Simulation summary

According to r2SCAN, Co2 Mg2 Sc5 (Cmce) has a net magnetization of 0.00 μB per atom.
According to r2SCAN, Fe1 In4 Rh5 (P4/mmm) has a net magnetization of 0.00 μB per atom.
According to r2SCAN, La3 Mg4 Si4 (Immm) has a net magnetization of 0.00 μB per atom.
At the r2SCAN level, Mn1 Pd8 Ta2 (C2/m) shows a net magnetization of 0.00 μB per atom.
According to HSE06, Al2 Fe6 O1 (Fm-3m) (parallel spin alignment) has a net magnetization of 1.98 μB per atom.
At the r²SCAN+U level, Al1 O8 W3 (P-1) shows a net magnetization of 0.00 μB per atom.
At the r²SCAN+rVV10 level, Cr(NH3)4ICl2 (C2/m) shows a net magnetization of 0.00 μB per atom.
According to r2SCAN, Al15 Co12 Li8 Na1 (Cmmm) (remark: the magnetic order is undecided) has a net magnetization of 0.00 μB per atom.
At the r2SCAN level, O8 Sc1 Ta2 V1 (P2) (-3% (001) biaxial strain) shows a net magnetization of 0.17 μB per atom.
At the r2SCAN level, Ga2Zr5N3 (R-3m) shows a net magnetization of 0.00 μB per atom.
According to r2SCAN, Co8 Fe4 Ge3 Si1 (Pm-3m) has a net magnetization of 1.50 μB per atom.
According to r2SCAN, EuIrIn4 (Pmma) has a net magnetization of 0.00 μB per atom.
At the PBEsol+SOC level, La1 Mn1 P2 (R-3m) shows a net magnetization of 0.64 μB per atom.
According to r²SCAN+rVV10, Nb2 O6 Se1 (P-1) has a net magnetization of 0.00 μB per atom.
At the MS2 level, spinel MnCr<sub>2</sub>S<sub>4</sub> (Fd-3m) shows a net magnetization of 0.14 μB per atom. As measured, it has a net moment of 0.176 μB/atom (roughly, in a non-collinear structure of the Yafet–Kittel type, at 1.8 K, by SQUID magnetometry, on a single crystal).
According to HSE06+D3, Al1 Be2 Cu1 Te4 (Pmn2<sub>1</sub>) has a net magnetization of 0.00 μB per atom.